Calculated properties

tetragonal Ca2N [No. 141] by r2SCAN → largest site-resolved magnetic moment 0.13 Bohr magnetons, magnetisation μ0M 0.14 T, absolute value of the spin polarization at EF 50 %
rhombohedral RbCo2Ni2As2 [No. 166] by r2SCAN → bulk elastic modulus 69 GPa
gamma-TiAl by r2SCAN → in-plane ρ0 × λ (⊥ c) 8.538 10⁻¹⁶ Ω m², ρλ figure of merit for c-axis transport 10.63 10⁻¹⁶ Ω m²
tetragonal WNbSi4 [No. 123] by PET-OMAD-S (machine-learned potential) → elastic constant C44 150.1 GPa, isotropic Poisson ratio (VRH) 0.206, polycrystalline longitudinal sound velocity 6.869 km/s, transverse elastic wave velocity in the polycrystal 4.179 km/s, Debye temperature ΘD from the average sound velocity 571.9 K
cotunnite-type SrH2 [No. 62] by HSEsol → net magnetization 0.00 μ_B/atom
MgCuO2 [P-4m2] by MACE-MPA-0 (machine-learned potential) → volume 10.8 A^3/atom
MgCd2CoO4 [Cm] by SevenNet-l3i5 (machine-learned potential) → volume 14.7 A^3/atom
tetragonal LiLaOSe [No. 129] by r2SCANh → calculated direct gap Eg^dir 3.88 eV, crystal density 5.27 g/cm^3, energy relative to competing phases -35 meV per atom
KI [Fm-3m], on the lattice of RbI by PBEsol (remark: without LO-TO splitting) → highest optical phonon frequency at Γ 71 cm⁻¹; vs measured: KI (Fm-3m): highest zone-centre phonon = 101 cm⁻¹ (film, far-infrared transmission)
tetragonal Ba6Pb2Bi [No. 107] by PBEsol → net magnetization 0.00 μ_B/atom
double perovskite K2NaAlH6 by r2SCAN+rVV10 → volume 12.8 A^3/atom
triclinic C3N2S6 [No. 1] by r2SCAN+D4 → calculated energy band gap 0.79 eV
TaWTiRu [F-43m] by PBEsol → lowest Γ-point phonon frequency excluding acoustic modes (imaginary reported as negative) 159.7 cm⁻¹, electron-phonon coupling strength λ 0.241, electron mean free path λ (300 K) 14.11 nm
hexagonal VO [No. 187] by r2SCAN+U → largest site-resolved magnetic moment 2.14 Bohr magnetons, magnetisation μ0M 0.00 T, energy advantage of parallel spin alignment over the best alternative arrangement -425 meV per magnetic atom
ZnO by r2SCAN → hole effective mass mh* harmonically averaged over directions 0.553 m_0; vs measured: hole mass = 0.59 m_e (wurtzite)
monoclinic W2PN3 [No. 8] by PBEsol (remark: doubtful) → ε(0) 17.4
tetragonal TlAlSe2 [No. 140] by HSE06 → calculated direct gap Eg^dir 1.02 eV, calculated E_gap with SO coupling 0.79 eV
CaLuNi2P2 [P63/mmc] by r2SCAN → flat-surface solar absorptance 50 %, Q_LSP (−ε′/ε″) at 800 nm 0.00, optical reflectivity at a wavelength of 800 nm 49 %, visible light transmission (VLT) at 10 nm film thickness 37 %, reflectivity difference ΔR between polarisations at λ = 800 nm 24 points
zinc-blende CuCl [F-43m] by a calculation of effective masses (r2SCAN on HSE06's structure, without spin-orbit coupling) → lowest hole effective mass in any crystal direction 1.92 m_0, maximum eigenvalue of the hole effective-mass tensor 1.92 m_0, energy separation between the highest and second-highest valence bands at the VBM k-point 0.00 eV, smallest splitting between the lowest and next conduction bands near the conduction band minimum 5.00 eV, minimum VB1–VB2 splitting over states near the VBM 0.00 eV, mean m* of the heavier charge carrier (r²SCAN) 1.92 m_0; vs measured: hole mass = 1.8 m_e (single crystal)
cubic NaPb2Se6I [No. 225] by PBEsol → density of states within about 0.2 eV of the Fermi energy 0.697 states/eV per atom
AlB2-type TaB2 [P6/mmm] by PBE → Debye temperature ΘD from the average sound velocity 642.8 K; vs measured: Debye temperature = 452 K (calorimetric, low-temperature heat capacity)
monoclinic MnCrGeO6 [No. 6] by r2SCAN+U → bulk elastic modulus 245 GPa
cubic Cs2AgSbF6 [No. 225] by HSE06 → calculated energy band gap 3.72 eV
orthorhombic Ti4Be3Si3 [No. 38] by r2SCAN → crystal density 3.80 g/cm^3, cohesion energy 4.98 eV/atom, DOS(EF) 0.41 per eV per atom
monoclinic Li9Cr2F15 [No. 8] by r2SCAN+U → calculated direct gap Eg^dir 4.10 eV
Cs3AgS [Pm-3m] by PBE → E_form -0.51 eV/atom
rhombohedral NiFe2CrO6 [No. 146] by r2SCAN → largest site-resolved magnetic moment 3.71 Bohr magnetons, magnetisation μ0M 0.00 T, absolute value of the spin polarization at EF 100 %, energy advantage of parallel spin alignment over the best alternative arrangement -171 meV per magnetic atom
monoclinic ordered Sc0.5In1.5BN3 [No. 8] by BLYP → hole effective mass mh* harmonically averaged over directions 0.370 m_0
trigonal ZrPI [No. 156], nanosheet, 3L by r2SCAN+rVV10 → cleavage energy Ecl 0.49 J m⁻²
rock-salt SrSe [No. 225], -2.4% uniaxial deformation along [110] by MACE-MPA-0 (machine-learned potential) → total energy per atom referenced to zero strain 3.771 meV per atom, stress along the uniaxial loading direction (positive for tension) -1.615 GPa
hexagonal ordered InGa0.5Al0.5O3 [No. 187], Mg atom occupying an In lattice site (Mg_{In}), doped with 25% magnesium by PBEsol → total spin magnetic moment of the cell 0.994 Bohr magnetons, largest on-site spin moment 0.290 Bohr magnetons
orthorhombic VO2 [No. 29], transition: Curie by r2SCAN+U fit to orders, Monte Carlo → Curie point from a fit to magnetic orderings 246 K